Calculated properties

## TiAu2Al (space group Fm-3m), (110) surface, 4.5 Å film
HSE06 hybrid DFT results
density of states within about 0.2 eV of the Fermi level: 0.654 states/eV per atom

## monoclinic calcium gallate
an optimally tuned hybrid (PBE-based) results
tuned share of exact exchange at short range: 28.8 %
spread of the Wannier function that it's tuned on: 1.05 Å²

## KTcF6 (space group Fm-3m)
r²SCAN with spin–orbit coupling results
magnetic anisotropy constant: -5.35 MJ/m³
magnetic anisotropy energy: -6.1 meV per magnetic atom
spin magnetisation: 0.13 T

## RhCu₂ (space group #189)
HSE06 hybrid DFT results
remark: doubtful
volume: 13.0 Å³/atom

## NaCr₃O₈ (space group #12)
r²SCAN+U results
density: 3.24 g/cm³
energy above competing phases: -22 meV/atom

## KCuCl₂ (space group #122), (001) plane strained biaxially by +1.5%, remaining dimensions unchanged
DFT (PBEsol) results
remark: doubtful
mean electronic relative permittivity: 3.441
long-wavelength refractive index (mean over directions): 1.855

## In₃HfF₇ (space group #8)
r2SCAN meta-GGA results
formation energy: -2.82 eV/atom

## SrRhP (space group #198)
r2SCAN meta-GGA results
states at the Fermi level per eV per atom of its element (Sr 4d): 0.15
states at the Fermi level per eV per atom of its element (Rh 4d): 0.25
states at the Fermi level per eV per atom of its element (P 3p): 0.20

## C18H12N4 (space group P-1), at 1 GPa
rVV10 results
volume: 9.8 Å³/atom
experiment: C18H12N4 (P-1) at ambient pressure: volume 11.19 Å³/atom (295 K, diffraction)

## GaMoO₃ (space group #15)
r²SCAN+U and HSE06 results
electronic permittivity: 4.12
ionic permittivity: 4.18
refractive index: 2.03
birefringence: 0.120
reflectance below the gap: 0.116
electronic polarisability: 7.91 Å³ per formula unit

## SrNi₃Ti₄O₁₂ (space group #204)
r²SCAN+U results
energy above hull: 70 meV/atom
density: 5.18 g/cm³

## CoFeTa4O12 (space group Cmmm), at 300 K
r²SCAN+U results
lattice thermal conductivity: 6.1 W/(m K)
isotopically pure lattice thermal conductivity: 6.1 W/(m K)
lattice thermal conductivity in 100 nm grains: 4.3 W/(m K)
lattice thermal diffusivity: 2.2 mm²/s
isochoric heat capacity: 2.74 MJ/(m³ K)
heat capacity weighted anharmonic linewidth percent of frequency: 3.2

## HfZr₃O₈ (space group #2)
r2SCAN meta-GGA results
rms displacement along one axis at 298 K (Hf): 0.053 Å
rms displacement along one axis at 298 K (Zr): 0.054 Å
rms displacement along one axis at 298 K (O): 0.072 Å

## amorphous 43.4ZrO₂-20.5Al₂O₃-36.1HfO₂ (mol%)
r²SCAN+rVV10 results
remark: a learned potential made the glass
density: 6.229 g/cm³
Young's modulus: 143.533 GPa
mean coordination of the cations: 5.840
mean bond length: 2.039 Å
formation energy: -3.534 eV/atom

## TaW₂MnB₄ (space group #25)
r2SCAN meta-GGA results
states at the Fermi level: 0.29 per eV per atom

## bismuth copper oxyselenide (BiCuOSe) (space group #129)
PBE0 results
Debye temperature: 265 K
experiment: Debye temperature 243 K (298 K, from elastic constants)

## zinc-blende GeSi, T = 300 K
r2SCAN meta-GGA results
frequency below which heat is carried (50%): 67 cm-1
frequency below which heat is carried (90%): 131 cm-1

## CdHf(PO₄)₂ (space group #12)
r2SCAN meta-GGA results
mean Bader charge (Cd): 1.45 e
mean Bader charge (Hf): 2.83 e
mean Bader charge (P): 3.89 e
mean Bader charge (O): -1.51 e

## Sc₆AlP₂Se₃ (space group #12)
r2SCAN meta-GGA results
mean interband ε2 from 800 to 2500 nm: 18

## NaInSe₂ (space group #166), mobile holes (h⁺)
r²SCAN with spin–orbit coupling results
highest power factor over relaxation time (300 K): 35 ×10¹⁰ W/(m K² s)
highest power factor over relaxation time (600 K): 69 ×10¹⁰ W/(m K² s)
highest power factor over relaxation time (900 K): 96 ×10¹⁰ W/(m K² s)

## KVO₂F₂ (space group #11)
r2SCAN meta-GGA results
mean Bader basin volume (K): 18.8 Å³
mean Bader basin volume (V): 6.4 Å³
mean Bader basin volume (O): 15.6 Å³
mean Bader basin volume (F): 14.7 Å³

## SrGa₂P₂ (space group #194)
PBEsol+D3(BJ) results
theoretical band gap: 0.00 eV

## Ba₂V₃O₉ (space group #4), (001)-plane biaxial strain: -0.5%
r2SCAN meta-GGA results
net magnetic moment: 0.07 μB/atom

## Pd₈Se (space group #139)
r2SCAN meta-GGA results
states at the Fermi level per eV per atom of its element (Pd 4d): 1.32
states at the Fermi level per eV per atom of its element (Se 4p): 0.65